Measured properties

Li2WO4 (phenakite type, R-3, hexagonal axes, Z = 18, single crystal, X-ray diffraction) by measurement -> cell volume 1715 Å³
C12H5Cl (P-1, 72 atoms per cell, 200 K, diffraction) by measurement -> cell volume 773.9 Å³
Cu2ZnSiTe4 (tetragonal, I-42m, Z = 2) by measurement -> cell volume 418.9 Å³
Fe2TiO4 (inverse spinel, Fd-3m, 56 atoms per cell, synthetic) by measurement -> cell volume 622 Å³
AlFe2B2 (Cmmm, 10 atoms per cell, diffraction) by measurement -> cell volume 92.83 Å³
C6H11O2Br (P21/c, 80 atoms per cell, 200 K, diffraction) by measurement -> cell volume 784.2 Å³
RbCO2N4 (C2/c, Z = 8, 153 K, diffraction) by measurement -> cell volume 891.2 Å³
Nb5Si3 (γ, Mn5Si3 type (D88), P63/mcm, 16 atoms per cell) by measurement -> cell volume 258.1 Å³
AsPd2 (C22, P-62m, 9 atoms per cell, quenched) by measurement -> cell volume 136.7 Å³
K2NiAs2 (Cmcm, Z = 4, diffraction) by measurement -> cell volume 526.3 Å³
UFeC2 (tetragonal ScCoC2 type, P4/nmm, 8 atoms per cell, powder XRD) by measurement -> cell volume 92.13 Å³
Fe4Bi2O9 (Pbam, 30 atoms per cell, diffraction) by measurement -> cell volume 400.1 Å³
Sb (rhombohedral, R-3m, hexagonal axes, 6 atoms per cell, 298 K) by measurement -> cell volume 181.2 Å³
YMnO3 (hexagonal, P63cm, Z = 6, 298 K) by measurement -> cell volume 374.4 Å³
Ca5P3O12F (P63/m, Z = 2, diffraction) by measurement -> cell volume 523.1 Å³
AgCuSe (Cu2Sb type, P4/nmm, Z = 2) by measurement -> cell volume 104.7 Å³